Calculated properties

DFT-r2SCAN run on AlCo₂Fe₂GaV₂ in P-4m2 finished: electrons per atom (filled shells, Ga 4s) = 1.2, band centre from the Fermi level (filled shells, Ga 4s) = -8.04 eV, electrons per atom (filled shells, Ga 4p) = 2.8, band centre from the Fermi level (filled shells, Ga 4p) = -3.93 eV, electrons per atom (filled shells, Al 3p) = 2.7, band centre from the Fermi level (filled shells, Al 3p) = -3.76 eV
PET-OMat-S (machine-learned potential) run on magnesium scandium oxide Mg₂Sc₆O in Fm-3m, -4.5% biaxial strain in the (110) plane finished: volume = 20 Å³ per atom
SevenNet-l3i5 (machine-learned potential) run on Sc3TiIn4 in I4/mmm finished: lowest optical phonon at the zone centre (negative if imaginary) = 35.55 cm⁻¹
r²SCAN + spin-orbit coupling run on η-Ni₃Ti (remark: The undoped crystal's own electrons and holes change the coefficient by 10 μV/K or more up to 10²¹ per cm³ at 300 K, up to 10²¹ at 600 K and up to 10²¹ at 900 K, and the second set's often at heavier doping and lower temperature too. Those values, of which some even have their sign reversed, hang on the overlap, and on giving electrons and holes the same relaxation time) finished: undoped Seebeck coefficient with scattering by density of states (300 K) = 46 μV/K, undoped Seebeck coefficient with scattering by density of states (600 K) = 89 μV/K, undoped Seebeck coefficient with scattering by density of states (900 K) = 84 μV/K
DFT-r2SCAN run on Ag₂Se₄SiZn in I-4, at 300 K finished: median free path (heat carriers) = 4.7 nm, median speed (heat carriers) = 1.3 km/s, median lifetime (heat carriers) = 4.1 ps
r²SCAN+U run on calcium titanium fluoride CaTiF₅ in C2/c finished: mean electron mass = 7.70 electron masses
DFT-r2SCAN run on La2Rh5GaB2 in P4/mbm finished: interband ε2 (0.5 eV) = 46, interband ε2 (0.75 eV) = 38, interband ε2 (1 eV) = 20, interband ε2 (1.25 eV) = 14, interband ε2 (1.5 eV) = 13, interband ε2 (2 eV) = 17
DFT-r2SCAN run on sodium manganese sulfide Na₅MnS₄ in Pmmn finished: bulk over shear modulus = 3.20, longitudinal sound speed = 4.56 km/s, transverse sound speed = 2.14 km/s, mean sound speed = 2.41 km/s, Debye temperature = 248 K, minimum lattice thermal conductivity = 0.59 W/(m K)
DFT-HSE06 run on intermetallic CsEuBi in P4/nmm finished: calculated least direct gap = 1.45 eV
DFT-HSE06 run on GdAlO3 in Pm-3m finished: calculated band gap = 4.5 eV [measured: GdAlO3 (Pnma): optical gap = 7.08 eV (host exciton energy)]
DFT-r2SCAN run on MoMnB2 in Amm2 finished: energy of formation = -0.5 eV per atom
r²SCAN + spin-orbit coupling run on potassium gold bromide K₆AuBr₅ in C2/m finished: valence spin splitting = 0.00 meV, valence spin splitting coefficient α = 0.00 eV Å, conduction spin splitting = 0.00 meV, conduction spin splitting coefficient α = 0.00 eV Å
DFT-r2SCAN run on β-triboron silicide, at 600 K finished: frequency below which heat is carried (50%) = 125 cm-1, frequency below which heat is carried (90%) = 376 cm-1
DFT-r2SCAN run on intermetallic Nb₂MoCr in Imma finished: plasma frequency = 5.98 eV, rms Fermi velocity = 5.45 ×10⁵ m/s, resistivity times mean free path = 8.23 ×10⁻¹⁶ Ω m², lowest plasma frequency = 4.49 eV, highest plasma frequency = 6.87 eV, resistivity times mean free path along best axis = 6.41 ×10⁻¹⁶ Ω m²
r²SCAN with HSE06 band edges run on Sn3O4 in P42/mbc, S on O's site, site 8h at 0.1 0.62 0, in the growth that favours it most finished: formation energy with Fermi level at valence band top (charge 0) = 1.05 eV
DFT-PBEsol run on L12-ordered CrPt₃ finished: density of states within about 0.2 eV of the Fermi level = 1.178 states/eV per atom, mean Fermi velocity = 3.251 10⁵ m/s, spin polarisation near the Fermi level = 56.55 %, largest spin moment on one atom = 2.693 μB [measured: ordered moment = 2.22 μB (for Cr, 300 K, ordered alloy)]
DFT-PBEsol run on Fe3Co4Pd in Pm, -1.5% biaxial strain in the (001) plane finished: net moment = 1.9 μB per atom
r²SCAN+rVV10 run on barium silver antimonide BaAg₃Sb₂ in P-3m1 finished: field gradient Vzz (Ba) = -0.91 ×10²¹ V/m², field gradient's asymmetry (Ba) = 0.00, quadrupole coupling size (Ba) = 5.17 MHz, highest NQR line (Ba) = 2.59 MHz, field gradient Vzz (Sb) = -4.61 ×10²¹ V/m², field gradient's asymmetry (Sb) = 0.00
DFT-r2SCAN run on magnesium manganese nitride Mg₄MnN₄ in P-1 finished: bulk over shear modulus = 2.20, longitudinal sound speed = 7.97 km/s, transverse sound speed = 4.24 km/s, mean sound speed = 4.74 km/s, Debye temperature = 627 K, minimum lattice thermal conductivity = 1.8 W/(m K)
r²SCAN+rVV10 run on Hg2GaBr in P21/m finished: field gradient Vzz (Ga) = -3.98 ×10²¹ V/m², field gradient's asymmetry (Ga) = 0.02, quadrupole coupling size (Ga) = 16.4 MHz, highest NQR line (Ga) = 8.22 MHz, field gradient Vzz (Br) = -2.03 ×10²¹ V/m², field gradient's asymmetry (Br) = 0.50
r²SCAN+rVV10 run on C₁₀H₆N₄O₄ in P2₁/c finished: distance to the next valence band = 0.00 eV
DFT-r2SCAN run on AgIn₃LaPd₂Y₂ in Amm2 finished: electrons per atom (filled shells, Pd 4d) = 9.3, band centre from the Fermi level (filled shells, Pd 4d) = -3.25 eV, electrons per atom (filled shells, Ag 4d) = 9.7, band centre from the Fermi level (filled shells, Ag 4d) = -5.48 eV, electrons per atom (filled shells, In 5s) = 1.2, band centre from the Fermi level (filled shells, In 5s) = -5.68 eV
DFT-r2SCAN run on rhodium copper arsenide RhCuAs in F-43m finished: volume = 15 Å³ per atom
r²SCAN+U run on Ba2CuMgCr2F14 in C2/c finished: field gradient Vzz (Ba) = -4.81 ×10²¹ V/m², field gradient's asymmetry (Ba) = 0.60, quadrupole coupling size (Ba) = 27.5 MHz, highest NQR line (Ba) = 14.5 MHz, field gradient Vzz (Cu) = -22.7 ×10²¹ V/m², field gradient's asymmetry (Cu) = 0.45